NaAgTiF6 (P312); SevenNet-l3i5+D3(BJ) (machine-learned potential); lowest zone-center optical phonon frequency (negative if imaginary) -34.61 cm-1
MoReSe4 (#187); vdW-DF-cx; calculated band gap 0.00 eV
Ba2LuO6Ru (#123), lattice fixed to that of Sr2LuRuO6; PBEsol+DMFT; max. long-lived d moment (PM state) 2.144 μB; highest instantaneous on-site magnetic moment of the d electrons 2.511 μB
CsMgI3 (P63/mmc), Te substituting for I, 1 in 18; DFT (PBEsol); substitutional energy 2.31 eV
Li2PtSb (100) surface (#216), outermost layer a half layer of LiSb, subsurface LiPt; r2SCAN meta-GGA; outward relaxation of surface Li atoms relative to the slab center -0.22 Å; outward relaxation of surface Sb atoms relative to the slab center 0.11 Å
BiCa2O6Rh (#14); r2SCAN meta-GGA; bandgap pressure coefficient α_P 33.3 meV/GPa; calculated bandgap volume deformation potential α_V -4.91 eV; calculated logarithmic volume derivative of the minimum direct bandgap -5.20 eV; bulk modulus (K) 147 GPa
As12Co4Sr (#204); r2SCAN meta-GGA; elastic shear modulus 77.4 GPa; E 189 GPa; Poisson ratio 0.22; density ρ 7.01 g cm⁻³; bulk modulus (K) 114 GPa; elastic anisotropy (universal index) 0.10
Cu3BiS4 (P-43m); r2SCAN meta-GGA; formation enthalpy -0.29 eV atom⁻¹
cubic SrF2(111)/rhombohedral Sb2Te2Se(0001) heterojunction; r2SCAN+rVV10 with HSE06 band edges; VBO (film − the substrate) -4.40 eV; CBO (film − the substrate) 4.47 eV
Au2Cs2GeS4 (#70); r2SCAN+rVV10; formation enthalpy -0.83 eV atom⁻¹
BiSbSc4Te2 (#10); r2SCAN+rVV10; 3d-projected local density of states at the Fermi level per eV per scandium atom 0.94; 6s-projected local density of states at the Fermi level per eV per bismuth atom 0.004; 6p-projected local density of states at the Fermi level per eV per bismuth atom 0.086; 5s-projected local density of states at the Fermi level per eV per antimony atom 0.005; 5p-projected local density of states at the Fermi level per eV per antimony atom 0.064; 5s-projected local density of states at the Fermi level per eV per tellurium atom 0.005
Cr4HfTa (#216); r2SCAN meta-GGA; average Bader volume per Hf atom 13.3 Å3; average Bader volume per Ta atom 16.5 Å3; average Bader volume per Cr atom 13.7 Å3
GdFeO3-type O3TiY; revPBE+D3; B_0 189 GPa; vs measured: bulk modulus 163 GPa (orthorhombic perovskite (GdFeO3 type), 295 K, synchrotron powder XRD in diamond-anvil cell)
CrRh2 (#194); r2SCAN meta-GGA; ε_2^inter(3 eV) 21; ε_2^inter(5 eV) 7.0
Bi6HfO8(PO4)2 (C2), interstitial Bi; r2SCAN with HSE06 band edges; number of unpaired electrons in the +3 charge state 0.00; number of unpaired electrons in the +2 charge state 1; number of unpaired electrons in the +1 charge state 0.00; number of unpaired electrons in the -1 charge state 0.00
La3YO6 (Ia-3); r2SCAN meta-GGA; constant-volume specific heat capacity at 298 K 0.354 J/g·K
Cu2F3 (#44); r2SCAN+U; volume-normalized absorption cross section of a small nanosphere in water (400–700 nm) 6.7 μm²/μm³; volume-normalized absorption cross section of a small nanosphere in water (700–1350 nm) 14 μm²/μm³
CoLa2Ru2 (#71); r2SCAN meta-GGA; B_0 96 GPa
C3CrTaZr (#44); DFT (PBEsol); near-Fermi-level density of states (DOS, window half-width ≈ 0.4 eV) 0.464 states/eV per atom; spin polarization near the Fermi level 37.71 %; largest atomic spin magnetic moment 1.917 μB
S4SeSn4Te3 (#156), (0001) in-plane biaxial strain of -1%; r2SCAN+D3(BJ); strain perpendicular to the (0001) plane 0.796 %
amorphous Hf0.58Zr0.23La0.19Ox; r2SCAN+rVV10 (remark: a learned potential made the glass; this method failed its lab check; its conductivities tend to be low); 100 K thermal conductivity by the Allen-Feldman (AF) method 0.401 W/m·K; 150 K thermal conductivity by the Allen-Feldman (AF) method 0.550 W/m·K; 200 K thermal conductivity by the Allen-Feldman (AF) method 0.660 W/m·K; 250 K thermal conductivity by the Allen-Feldman (AF) method 0.738 W/m·K; 400 K thermal conductivity by the Allen-Feldman (AF) method 0.861 W/m·K; 500 K thermal conductivity by the Allen-Feldman (AF) method 0.899 W/m·K
solongoite B3Ca2ClH4O8; r2SCAN meta-GGA; Cl 3p orbital occupancy per atom 5.7; chlorine 3p band centre (filled states only, valence band top at zero) -0.96 eV
AgMg2AlTe4 (I-42m), Be on Al's site; r2SCAN+rVV10 with HSE06 band edges; number of unpaired electrons in the 0 charge state 1; number of unpaired electrons in the -1 charge state 0.00
LaMn3O12Rh4 (#204); r2SCAN+U; mean-field estimate of the ordering temperature 26 K; asymptotic Curie temperature -50 K
3C-SiC (F-43m), O on C's site next to P on Si's site; HSE06 hybrid DFT; trap level E_t − E_v (+3/+2) 0.31 eV; trap depth E_c − E_t (+3/+2) 1.92 eV; trap level E_t − E_v (+2/+1) 1.03 eV; trap depth E_c − E_t (+2/+1) 1.20 eV
Cu2FeGaO4 (#164); r2SCAN+U; elastic shear modulus 58.9 GPa; E 158 GPa; Poisson ratio 0.34; density ρ 5.90 g cm⁻³; bulk modulus (K) 157 GPa; elastic anisotropy (universal index) 2.4
Ba3Bi2CaO9 (#164); r2SCAN meta-GGA; mean atomic volume 15.8 A^3/atom
BrClI4Zr2 (#6); rev-vdW-DF2; formation enthalpy -1.45 eV atom⁻¹
CuPt3Sn4Sr2 (#115); r2SCAN meta-GGA; density ρ 9.39 g cm⁻³
Mn2Pd5Pt (Pbam); r2SCAN meta-GGA; mean atomic volume 14.9 A^3/atom
SrOs2O6 (P63/mcm); MACE-MPA-0 (machine-learned potential); VRH shear modulus G 29.44 GPa; VRH Young's modulus 79.04 GPa; elastic tensor component C11 175.5 GPa; elastic tensor component C12 99.02 GPa; elastic tensor component C13 47.70 GPa; elastic tensor component C33 87.23 GPa
HfO4Zr (#4); r2SCAN meta-GGA; P_sp 51.8 μC/cm²; ferroelectric switching barrier (upper bound) 27.9 meV per atom; upper bound on the polar well depth 18.9 meV per atom; intrinsic coercive field E_c (upper bound) 24.4 MV/cm; nonpolar reference energy per atom above the polar state 18.9 meV per atom